Within linear response in r²SCAN, Sc3Sb2Se [Immm] is found to have a total EPC strength of 0.23.
kotulskite (PdTe) [P6₃/mmc] was studied in linear response in r²SCAN, where its total EPC strength equals 0.80. Experiment gives it an electron–phonon coupling constant of 0.7 (polycrystal, by McMillan's formula, McMillan formula from Tc and a Debye temperature of 200 K).
Mg₂Cu₃Ge [R3̄m] was studied in linear response in r²SCAN, where its total EPC strength equals 0.27.
Within linear response in r²SCAN, TiN [P6₃/mmc] is found to have a total EPC strength of 0.46.